First-principles data

Compound	Symmetry	System	Theory	Sommerfeld coefficient [mJ/(mol K²)]	measured
La2Ru2SnSi	P4mm	-	PBEsol+DMFT	10.704	-
MgZnMo2As4	P-3m1	-	PBEsol+DMFT	4.320	-
MgVBr6	R-3	(0001)-plane biaxial strain: +1.5%	PBEsol+DMFT	75.680	-
Ti3Co2Cu	P-3m1	-	PBEsol+DMFT	27.354	-
Ca3CoC4	C2/m	(100)-plane biaxial strain: -1%	PBEsol+DMFT	18.656	-
La2Rh2In (100)	P4/mbm	3.8 Å thick layer	PBEsol+DMFT	7.130	-
Cd4Cu2S5O	C2/m	external pressure of 5 GPa	PBEsol+DMFT	2.10	-
TaWCo6	Pmm2	-	PBEsol+DMFT	46.200	-
Hf9Ta2NbO3	P-3m1	-	PBEsol+DMFT	20.10	-
Sc3Rh2	-	(0001) film, about 11 Å thick	PBEsol+DMFT	9.375	-
Pd3NiZn2	P4/mmm	-	PBEsol+DMFT	26.484	-
TiAlC	P4/nmm	-	PBEsol+DMFT	3.771	-
HfW2MoSi4	Pm	-	PBEsol+DMFT	8.048	-
ScPtPdZn	I-4m2	(100) surface, 6.1 Å film	PBEsol+DMFT	6.048	-
Ni3Sn	P63/mmc	-	PBEsol+DMFT	6.940	Sommerfeld coefficient = 9 mJ/(mol K²) (from the heat capacity, on a polycrystal)
MoCo2Pt	P4/mmm	-	PBEsol+DMFT	13.928	-
YMn2Ga2C	P4/mmm	-3% uniaxial strain along [100], other dimensions held	PBEsol+DMFT	44.490	-
Zr3TiN	C2/m	-	PBEsol+DMFT	15.890	-
LaCo3CuC	P6/mmm	-	PBEsol+DMFT	15.978	-
CoNi	R-3m	-	PBEsol+DMFT	32.20	-
TaFe2B	Cmcm	-	PBEsol+DMFT	32.920	-
Mg6Ir2Rh	-	(0001) film, ~8 Å thick, indexed on the ordered crystal's axes	PBEsol+DMFT	10.404	-
ErZrCo2	Fm-3m	-	PBEsol+DMFT	15.420	-
TiNbCr4	F-43m	-	PBEsol+DMFT	10.686	-
YMnVSi2 (100)	I-4m2	7.6 Å thick layer	PBEsol+DMFT	37.225	-
Hf2MoPd	Fm-3m	(110) surface, 11.5 Å film	PBEsol+DMFT	6.928	-
La6IrNi	P-1	-	PBEsol+DMFT	23.496	-
Hf2TiAl	P4/mmm	-	PBEsol+DMFT	9.264	-
TiIr2In	I4/mmm	on the lattice of HfIr2In	PBEsol+DMFT	2.924	-
Mg2CoZn2Cu	C2/m	-	PBEsol+DMFT	7.716	-
Sc3RuIr2Al3	P-62m	-	PBEsol+DMFT	21.240	-
Sr2Ni2As2N	C2/m	+1% uniaxial strain along [001]	PBEsol+DMFT	11.438	-